{"formula": "YbTe (Fm-3m, Z = 4)", "source": "experimental", "unit-cell volume [Å³]": 257.3}
{"formula": "Sc3As2 (Pnma, Z = 4, cell quoted from ICSD 611359)", "source": "experimental", "unit-cell volume [Å³]": 406.5}
{"formula": "Rb (Im-3m, 2 atoms per cell)", "source": "experimental", "unit-cell volume [Å³]": 174.2}
{"formula": "PdSb (NiAs type, P63/mmc, Z = 2)", "source": "experimental", "unit-cell volume [Å³]": 80.52}
{"formula": "SmBi (Fm-3m, Z = 4, diffraction)", "source": "experimental", "unit-cell volume [Å³]": 257.5}
{"formula": "KFeO2 (Pbca, 64 atoms per cell, 320 K, neutron powder diffraction)", "source": "experimental", "unit-cell volume [Å³]": 1005}
{"formula": "Bi4Ti3O12 (orthorhombic Aurivillius, Aea2, Z = 4, ceramic, 298 K, Aba2 setting, powder XRD)", "source": "experimental", "unit-cell volume [Å³]": 967.3}
{"formula": "CsHgBr3 (E2_1 (perovskite type), Pm-3m, Z = 1, listed as cubic, diffraction)", "source": "experimental", "unit-cell volume [Å³]": 193.1}
{"formula": "Mg24Tb5 (αMn type, I-43m, 58 atoms per cell)", "source": "experimental", "unit-cell volume [Å³]": 1436}
{"formula": "La2O3 (body-centred cubic, Ia-3, 80 atoms per cell)", "source": "experimental", "unit-cell volume [Å³]": 1443}
{"formula": "PrInCu2 (Fm-3m, Z = 4)", "source": "experimental", "unit-cell volume [Å³]": 310.4}
{"formula": "C4H7NS2IBr (Cc, Z = 4, 293 K, diffraction)", "source": "experimental", "unit-cell volume [Å³]": 931.8}
{"formula": "Tl4HfTe4 (R-3, R-3, hexagonal axes, Z = 9, X-ray diffraction)", "source": "experimental", "unit-cell volume [Å³]": 2608}
{"formula": "InI3O9 (R-3, hexagonal axes, 78 atoms per cell, 293 K, diffraction)", "source": "experimental", "unit-cell volume [Å³]": 1168}
{"formula": "Hg3(SI)2 (Imma, Z = 8, single crystal, single-crystal X-ray diffraction)", "source": "experimental", "unit-cell volume [Å³]": 1734}
{"formula": "CdO (Fm-3m, Z = 4, diffraction)", "source": "experimental", "unit-cell volume [Å³]": 103.5}
{"formula": "Tl3AsSe3 (R3m, hexagonal axes, 21 atoms per cell, single crystal)", "source": "experimental", "unit-cell volume [Å³]": 598.5}
{"formula": "K2PtI6 (P4/mnc, Z = 2, diffraction)", "source": "experimental", "unit-cell volume [Å³]": 682.1}
{"formula": "La2O3 (cubic, Ia-3, Z = 16, powder, 298 K, minority phase in V-Fe-Ti-Cr-La alloy, 3 at% La, XRD Rietveld refinement)", "source": "experimental", "unit-cell volume [Å³]": 1454}
{"formula": "AuAl2 (Fm-3m, 12 atoms per cell, 4.2 K)", "source": "experimental", "unit-cell volume [Å³]": 214.7}
{"formula": "CdH10C4N2Cl4F6 (C2/c, 108 atoms per cell, 293 K, diffraction)", "source": "experimental", "unit-cell volume [Å³]": 1391}
{"formula": "C7H5ClO2 (P-1, 30 atoms per cell, 150 K, diffraction)", "source": "experimental", "unit-cell volume [Å³]": 331}
{"formula": "Lu2Te4O11 (C2/c, 68 atoms per cell, 293 K, diffraction)", "source": "experimental", "unit-cell volume [Å³]": 950.6}
{"formula": "PrOs4Sb12 (filled skutterudite, Im-3, Z = 2)", "source": "experimental", "unit-cell volume [Å³]": 804.2}
{"formula": "WC (P-6m2, Z = 1, powder, X-ray diffraction at 1 bar)", "source": "experimental", "unit-cell volume [Å³]": 20.74}
{"formula": "CdS (wurtzite, P63mc, Z = 2, 298 K)", "source": "experimental", "unit-cell volume [Å³]": 99.93}
{"formula": "ZrNi2Ga (cubic L2_1 Heusler, Fm-3m, Z = 4, powder X-ray diffraction)", "source": "experimental", "unit-cell volume [Å³]": 226.8}
{"formula": "NdPt3 (ordered Cu3Au type, Pm-3m, 4 atoms per cell)", "source": "experimental", "unit-cell volume [Å³]": 66.87}
{"formula": "DyAl7Au3 (R-3c, hexagonal axes, Z = 6, diffraction)", "source": "experimental", "unit-cell volume [Å³]": 1170}
{"formula": "C5H2Cl3N (C2/c, Z = 8, 100 K, diffraction)", "source": "experimental", "unit-cell volume [Å³]": 1296}
{"formula": "YbTe (NaCl type, Fm-3m, 8 atoms per cell)", "source": "experimental", "unit-cell volume [Å³]": 256.4}
{"formula": "FeC6O2N10H8S2 (P-1, Z = 1, 173 K, diffraction)", "source": "experimental", "unit-cell volume [Å³]": 343.5}